Simulation summary

Calculations on Zn 2p3/2 in ZnBe2Se3 (space group Cc, No. 9) with HSE yield a binding energy relative to the valence band maximum of 1018.22 eV.

With r²SCAN+U+rVV10 shifted to the HSE06 gap, we obtain for SrMnCl4 (space group I41/amd, No. 141) a n(0) of 1.66, an optical dielectric constant of 2.75, a 589 nm refractive index of 1.68, a birefringence Δn at long wavelengths of 0.043, a Δn at 589 nm of 0.047 and an Abbe number of 43.

With r²SCAN+rVV10, we obtain for PtSe4 (space group P21/c, No. 14) an incompressibility of 38 GPa.

With r²SCAN, we obtain for a H interstitial (H(i)) in rhombohedral perovskite lanthanum aluminate a metastable (+1/0) level relative to the valence band maximum of 4.36 eV and a metastable (0/-1) level relative to the valence band maximum of 2.52 eV.

With r²SCAN+rVV10, we obtain for Cs2Cu2PaS4 (space group C2/m) a mean atoms-in-molecules (AIM) basin volume for Cs of 33.7 Å³, a mean atoms-in-molecules (AIM) basin volume for Cu of 13.0 Å³, a mean atoms-in-molecules (AIM) basin volume for Pa of 19.7 Å³ and a mean atoms-in-molecules (AIM) basin volume for S of 26.7 Å³.

With r²SCAN, we obtain for Ag10Si4O13 (space group P-1) a m* of holes at 3° from the c-axis of 3.5 m0, a hole mass 11° off the a-axis of 12 m0 and a m_h* (5° from b*) of 17 m0.

With r²SCAN+rVV10, we obtain for grumiplucite (Bi2HgS4) (space group C2/m, No. 12) an average volume per atom of 25.4 Å³/atom. In the lab, Bi2HgS4 (C2/m) shows a volume of 25.32 Å³/atom (diffraction).

With r²SCAN+rVV10, we obtain for rhombohedral Pt2Te3(0001) on top of tetragonal Sr4P2O(001) a minimum distance across the interface d_min of 3.36 angstrom and an interface dipole of 1.58 eV.